DFT results

Q: What does PBEsol give for cubic HfZr3O [Pm-3m]?
A: The volume is 18.0 Å³ per atom.

Task: estimate the r2SCAN+U result for rhombohedral CaCu3V4O12 [R-3].
Answer: volume 9.7 Å³ per atom
Experimentally, CaCu3V4O12 (Im-3) has a volume of 9.66 Å³/atom (diffraction).

Task: estimate the r2SCAN result for hexagonal Zr2SbP [P63/mmc].
Answer: volume 21.3 Å³ per atom

Q: What does PET-MAD-S 1.6 (machine-learned potential) give for NaClF [I4/mmm] (+0.8% biaxial strain in the (110) plane)?
A: The volume is 17.2 Å³ per atom.

Task: estimate the r2SCAN result for monoclinic Dy5Tc2O12 [C2/m].
Answer: volume 13.0 Å³ per atom

Task: estimate the RPBE result for monoclinic KEuPSe4 [P21/m].
Answer: volume 33.4 Å³ per atom
Experiment gives KEuPSe4 (P21/m) a volume of 29.30 Å³/atom (173 K, diffraction).

Task: estimate the revTPSS result for tetragonal Ba2CuAl7 [P-4m2].
Answer: volume 22.4 Å³ per atom

Task: estimate the r2SCAN result for hexagonal Mg2PtGa [P63/mmc].
Answer: volume 17.7 Å³ per atom

Task: estimate the r2SCAN result for monoclinic HgGeSiO5 [C2/c].
Answer: volume 11.2 Å³ per atom

Q: What does r2SCAN give for tetragonal Mn2RhAuN [P4/mmm]?
A: The volume is 13.1 Å³ per atom.

Task: estimate the r2SCAN+rVV10 result for monoclinic C12H9FOS2 [P21].
Answer: volume 10.7 Å³ per atom

Q: What does PET-OMat-S+D3(BJ) (machine-learned potential) give for chalcopyrite zinc silicon phosphide [I-42d]?
A: The volume is 18.6 Å³ per atom.

Task: estimate the r2SCAN result for tetragonal Pt5Cd3 [P4/mmm].
Answer: volume 16.6 Å³ per atom

Q: What does PET-OMAD-S (machine-learned potential) give for NbV2Al3 [C2/m]?
A: The volume is 14.7 Å³ per atom.

Q: What does HSE06+D3(BJ) give for alpha-tetrathiafulvalene (C6H4S4) [P21/c]?
A: The volume is 13.4 Å³ per atom.
Experimentally, C6H4S4 (P21/c) has a volume of 13.85 Å³/atom (98 K, diffraction).

Task: estimate the r2SCAN result for trigonal Ca4Bi2O9 [P-3c1].
Answer: volume 14.4 Å³ per atom

Task: estimate the HSE06 result for matlockite-type BaFBr [P4/nmm].
Answer: volume 25.6 Å³ per atom
In the lab, it shows a volume of 25.20 Å³/atom (diffraction).

Q: What does PBEsol give for monoclinic LiSnBr3 [P21/m]?
A: The volume is 31.0 Å³ per atom.

Q: What does r2SCAN give for tetragonal Pt3Cu [P4/mmm]?
A: The volume is 14.4 Å³ per atom.

Q: What does r2SCAN give for orthorhombic LaPdAl3 [Pnma]?
A: The volume is 20.2 Å³ per atom.

Task: estimate the r2SCAN result for WFe4Pt5 [P4/mmm].
Answer: volume 14.2 Å³ per atom

Q: What does r2SCAN+rVV10 give for orthorhombic ZrGeTe3Se [Cmc21]?
A: The volume is 28.8 Å³ per atom.

Q: What does MACE-MPA-0 (machine-learned potential) give for rhombohedral GaInSSe [R3m] (remark: doubtful: it relaxed to a cell whose proportions differ from the given one's by over 8%)?
A: The volume is 23.7 Å³ per atom.

Q: What does r2SCAN+U+rVV10 give for trigonal TlScVCl6 [P-31c]?
A: The volume is 27.9 Å³ per atom.

Task: estimate the r2SCAN result for cubic Ce6Mg23C [Fm-3m].
Answer: volume 25.2 Å³ per atom
Experiment gives Ce6Mg23C (Fm-3m) a volume of 25.59 Å³/atom (298 K, diffraction).

Task: estimate the r2SCAN result for rhombohedral Fe7Ir6Sb7 [R3].
Answer: volume 18.8 Å³ per atom

Task: estimate the r2SCAN+rVV10 result for tetragonal Ca2SeS [I-42d].
Answer: volume 32.7 Å³ per atom

Task: estimate the PET-OMAD-S+D3(BJ) (machine-learned potential) result for hexagonal bismuth selenobromide (BiSeBr) [P63mc].
Answer: volume 28.9 Å³ per atom

Q: What does PBEsol give for rhombohedral Sr3Pt [R-3c]?
A: The volume is 40.7 Å³ per atom.

Q: What does HSE06 give for orthorhombic AsPO4 [Cmcm]?
A: The volume is 13.8 Å³ per atom.
Measurements on AsPO4 (Pnma) find a volume of 12.71 Å³/atom (diffraction).

Task: estimate the r2SCAN+U result for orthorhombic perovskite SrUO3.
Answer: volume 16.1 Å³ per atom

Q: What does r2SCAN give for monoclinic Cs3Rb2IrO6 [C2/m]?
A: The volume is 20.5 Å³ per atom.